First-principles data

Compound; Symmetry; Case; Functional; Remark; Result; expt.
Cu₉Ca₂Sr; R-3m; -; r²SCAN; -; electronic DOS at the Fermi energy 0.41 per eV per atom; -
80In₂O₃-20Ga₂O₃ glass (mol%); -; -; r2SCAN+rVV10; a learned potential made the glass; "mean Born effective charge of gallium 2.98 e; mean Born effective charge of indium 3.25 e; mean Born effective charge of oxygen -2.14 e"; -
CaAg2ZnF8; P-1; -; r²SCAN; -; net magnetic moment μ 0.0 Bohr magnetons per atom; -
YAG (Al₅Y₃O₁₂); Ia-3d; -; vdW-DF-cx; -; "isotropic shear modulus 108 GPa; E_iso 270 GPa; Poisson's ratio of a randomly oriented polycrystal 0.250; elastic modulus C11 325 GPa; elastic modulus C12 108 GPa; elastic modulus C13 108 GPa"; shear modulus = 113 GPa, Young's modulus = 280 GPa (garnet, cubic), Poisson's ratio = 0.246 (ceramic), C11 = 333.2 GPa (ultrasonic velocities), C12 = 112 GPa (single crystal, 298 K)
Nb₂Se; P4/nmm; freestanding sheet, 2 layers; r2SCAN+D3(BJ); -; energy of cleavage 0.7 J m⁻²; -
CaBa₂S₃; P-3m1; electrons in the conduction band; r2SCAN+SOC; -; "peak thermoelectric power factor per relaxation time at 300 K 11 ×10¹⁰ W/(m K² s); peak thermoelectric power factor per relaxation time at 600 K 29 ×10¹⁰ W/(m K² s); peak thermoelectric power factor per relaxation time at 900 K 51 ×10¹⁰ W/(m K² s)"; -
AuCu₃Y₂; Fmmm; -; r²SCAN; -; "mean Bader basin volume V_Bader of Y 15.6 Å^3; mean Bader basin volume V_Bader of Cu 18.8 Å^3; mean Bader basin volume V_Bader of Au 27.2 Å^3"; -
PaCr₂ZnO₈; F222; -; r2SCAN+U; -; "VB effective density of states at 300 K 7.2e+20 per cm³; splitting between the top valence band and the next same-spin band 0.05 eV; E_VBM − E_VBM(opposite spin) 1.85 eV"; -
AlZn₄Ag₃Sr₂; P-4m2; -; r²SCAN; -; electronic DOS at the Fermi energy 0.52 per eV per atom; -
La₄Sb₂AsTe; P2/m; -; r2SCAN+rVV10; -; DOS(EF) (with SOC) 0.28 per eV per atom; -
RhAs₄; I222; -; r2SCAN+rVV10; -; average volume per atom 20 Å³/atom; -
corundum (Al₂O₃); -; V_Al–Mg_Al center; HSE; "Mg_Al–v_Al(0) can rearrange into a lower defect; Mg_Al–v_Al can rearrange into a lower defect"; total spin moment for q = 0 2 μ_B; -
Sn₃Ti₂O₁₀; Cmm2; positive charge carriers (holes); HSE06+SOC; -; "Seebeck coefficient at 600 K and a carrier concentration of 1e+18 cm⁻³ 644 μV K⁻¹; Seebeck coefficient at 600 K and a carrier concentration of 1e+19 cm⁻³ 446 μV K⁻¹; Seebeck coefficient at 600 K and a carrier concentration of 1e+20 cm⁻³ 250 μV K⁻¹; Seebeck coefficient at 600 K and a carrier concentration of 1e+21 cm⁻³ 90 μV K⁻¹"; -
K2V3Br8; C2/m; -; HSE; -; computed smallest direct band-gap energy Eg,dir 4.03 eV; -
Ca₃Tl₂Br₈; C2/m; -; r2SCAN+rVV10; -; "energy above hull (E_hull) 40 meV/atom; atomisation energy per atom 3.65 eV atom⁻¹; theoretical density 4.14 g cm⁻³; ΔHf (incl. SOC) -1.833 eV atom⁻¹"; -
Sn₇NbIr₄; Fd-3m; far pair; MACE-MPA-0 (machine-learned potential); -; pair interaction energy (negative = attractive) 0.783 eV; -
AuY₂Ge; P2₁/m; -; r²SCAN; -; DOS(EF) (with SOC) 0.67 per eV per atom; -
BaZnBi2; I4/mmm; electrons; r2SCAN+SOC; The undoped crystal's own electrons and holes change the coefficient by 10 μV/K or more up to 10²⁰ per cm³ at 300 K, up to 10²¹ at 600 K and up to 10²¹ at 900 K, and the second set's often at heavier doping and lower temperature too. Those values, of which some even have their sign reversed, hang on the overlap, and on giving electrons and holes the same relaxation time. r2SCAN can close a real gap. HSE06 gives these bands no gap; "Seebeck coefficient at 900 K and a carrier concentration of 1e+18 cm⁻³ -19 μV K⁻¹; Seebeck coefficient at 900 K and a carrier concentration of 1e+19 cm⁻³ -20 μV K⁻¹; Seebeck coefficient at 900 K and a carrier concentration of 1e+20 cm⁻³ -29 μV K⁻¹; Seebeck coefficient at 900 K and a carrier concentration of 1e+21 cm⁻³ -71 μV K⁻¹"; -
VCu₁₆Sr₇Si₈Se₃₂; P1; -; r2SCANh; the magnetic order is undecided; net magnetic moment μ 0.0 Bohr magnetons per atom; -
AuCa₂As; Amm2; -; HSE; -; computed E_gap with SO coupling 0.00 eV; -
WInLaO₆; P-31c; positive charge carriers (holes); r2SCAN+SOC; The holes are so heavy that they may hop rather than move in bands, which the calculation assumes; "Seebeck coefficient at 300 K and a carrier concentration of 1e+18 cm⁻³ 750 μV K⁻¹; Seebeck coefficient at 300 K and a carrier concentration of 1e+19 cm⁻³ 552 μV K⁻¹; Seebeck coefficient at 300 K and a carrier concentration of 1e+20 cm⁻³ 355 μV K⁻¹; Seebeck coefficient at 300 K and a carrier concentration of 1e+21 cm⁻³ 168 μV K⁻¹"; -
ReRb₃O₅; P3₁21; -; r²SCAN; -; formation energy per atom -2.0 eV atom⁻¹; -
wurtzite GaN; P63mc; interstitial F next to interstitial F; HSE; "the host may rearrange around F_i–F_i(+1); the host may rearrange around F_i–F_i(0)"; "metastable (+/0) CTL above the VBM 2.04 eV; metastable (+/0) CTL below the CBM 1.16 eV"; -
orthorhombic Ba₃GeO (010) on a cubic lutetium oxide (100) substrate; -; -; r2SCAN+rVV10; -; "work of separation (WoS) 2.03 J m⁻²; smallest cross-interface atomic separation 2.12 angstrom; interfacial dipole energy 0.68 eV"; -
Co2LiGe; Fm-3m; -; LDA; doubtful: the average over energy may be far from the value at the Fermi level itself, and can even change the other way; density of states within about 0.4 eV of the Fermi energy 0.866 states/eV per atom; -
ordered Mg₀.₅Cd₀.₅Te; I-42d; -; r2SCAN+rVV10 and r2SCAN; -; "Froehlich coupling parameter of the electron polaron 0.481; electron polaron stabilization energy 12 meV; polaron mass for electrons 0.17 m₀; dimensionless Fröhlich hole–phonon coupling constant 1.06; hole polaron binding energy 27 meV; effective mass of the hole polaron 0.94 m₀"; -
C15H14ClN3O5; P-1; -; r2SCAN+rVV10; -; average volume per atom 9 Å³/atom; -
InPt₆Mn; P4/mmm; -; GGA-PBEsol; -; "theoretical density 18.30 g cm⁻³; average nearest-neighbour interatomic distance 2.738 angstrom; lattice parameter along the a axis 3.931 angstrom; c-axis length 7.870 angstrom; Mn-site bond length averaged over the 12 nearest neighbours 2.743 angstrom"; -
ordered Sr₀.₅Ca₁.₅Si₀.₅Ge₀.₅; P1; -; HSE; doubtful: it includes the strain energy of another functional's geometry; ΔE relative to the Pm configuration -0.220 meV/atom; -
PbSr₅S₆; C2/m; -; r2SCAN+rVV10; -; "hole mass along an axis tilted 12° from [10−1] 2.6 m₀; hole mass along an axis tilted 12° from [101] 3.5 m₀; hole effective mass along b 6.2 m₀"; -
ordered Sr₀.₂₅Ca₀.₇₅SnO₃; Pm; positive charge carriers (holes); r2SCAN+SOC; -; "Seebeck coefficient at 600 K and a carrier concentration of 1e+18 cm⁻³ 777 μV K⁻¹; Seebeck coefficient at 600 K and a carrier concentration of 1e+19 cm⁻³ 579 μV K⁻¹; Seebeck coefficient at 600 K and a carrier concentration of 1e+20 cm⁻³ 381 μV K⁻¹; Seebeck coefficient at 600 K and a carrier concentration of 1e+21 cm⁻³ 192 μV K⁻¹"; -
RuVNbTa; P4mm; -; r²SCAN; -; "spectral reflectance R(λ) at 450 nm 55 %; spectral reflectance R(λ) at 550 nm 53 %; spectral reflectance R(λ) at 633 nm 57 %; spectral reflectance R(λ) at 650 nm 58 %"; -